Calculated properties

formula, space group, case, measured, functional, remark, result
NbTiN2, "Pmm2, orthorhombic", -, -, r²SCAN, -, mass density 6.806 g/cm3; mean nearest-neighbour (NN) spacing 2.176 Å; lattice parameter a 2.781 Å; b-axis lattice constant 2.920 Å; cell length c 5.070 Å; mean Ti-site bond distance (CN = 6) 2.172 Å
BeAg2GeTe4, "I-4, tetragonal", -, -, r2SCAN+rVV10, -, mass density 5.94 g/cm3; E_compound − E_competing phases 1 meV/atom; crystal binding energy relative to isolated atoms 3.20 eV per atom
In4MgPbTe4I4, "P3m1, trigonal", -, -, r2SCAN+rVV10, -, mass density 5.51 g/cm3
Au10WMo, "C2/m, monoclinic", -, -, r²SCAN, -, mass density 17.80 g/cm3; mean nearest-neighbour (NN) spacing 2.811 Å; lattice parameter a 8.661 Å; b-axis lattice constant 8.140 Å; cell length c 6.333 Å; cell angle beta (conventional cell) 109.9 deg
OsCs2O2Cl4, "I4/mmm, tetragonal", -, -, r2SCAN+rVV10, -, mass density 4.24 g/cm3
Ga9Ru3Y2, "Cmcm, orthorhombic", -, -, r²SCAN, -, mass density 7.94 g/cm3; E_compound − E_competing phases -3 meV/atom; crystal binding energy relative to isolated atoms 4.35 eV per atom; electronic DOS g(EF) 0.42 per eV per atom
RhReSi3, "Pbcn, orthorhombic", -, -, GGA-PBEsol, -, mass density 8.86 g/cm3; E_compound − E_competing phases 30 meV/atom
glassy Se41.4As19Te18.6Sb12Si9, -, -, -, a learned potential, -, ρ 4.514 g/cm3; number density (ρN) 30.961 atoms/nm³; average CN 2.557
glassy As39S28.7Se18.3Si14, -, -, -, a learned potential, -, ρ 3.166 g/cm3; number density (ρN) 33.557 atoms/nm³; average CN 2.677
Mg3Se2S, "P-3m1, trigonal", -, -, r²SCAN, -, mass density 3.73 g/cm3; E_compound − E_competing phases 19 meV/atom; crystal binding energy relative to isolated atoms 3.71 eV per atom
thortveitite (Sc2Si2O7), -, -, "density 3.39 g/cm³, a = 6.503, b = 8.498, c = 4.682 Å (structure refinement, on the paper's own axes)", GGA-PBEsol, -, mass density 3.387 g/cm3; mean nearest-neighbour (NN) spacing 1.715 Å; lattice parameter a 6.487 Å; b-axis lattice constant 8.502 Å; cell length c 4.702 Å; cell angle beta (conventional cell) 102.6 deg
half-Heusler NiYSb, -, (001) in-plane biaxial strain of -1.6%, -, r²SCAN, -, mass density 7.225 g/cm3; mean nearest-neighbour (NN) spacing 2.720 Å; shortest Ni–neighbor distance in the first coordination shell 2.720 Å; largest Ni–ligand distance in the first coordination shell 2.720 Å; lattice strain perpendicular to the (001) planes 0.753 %
LiBi2AsTe2, P-3m1, -, -, r2SCAN+rVV10, -, mass density 7.42 g/cm3; E_compound − E_competing phases 35 meV/atom; crystal binding energy relative to isolated atoms 2.85 eV per atom
a-Co62Zr20B13Mo5, -, -, -, r²SCAN, a learned potential made the glass, ρ 8.035 g/cm3; ΔE_form -0.066 eV per atom
glassy Se42Ge38As10Si10, -, -, -, a learned potential, -, ρ 4.368 g/cm3; number density (ρN) 37.016 atoms/nm³; average CN 3.072
Sn3Sb4, R-3m, -, -, vdW-DF3-opt2, -, mass density 6.69 g/cm3; electronic DOS g(EF) 0.35 per eV per atom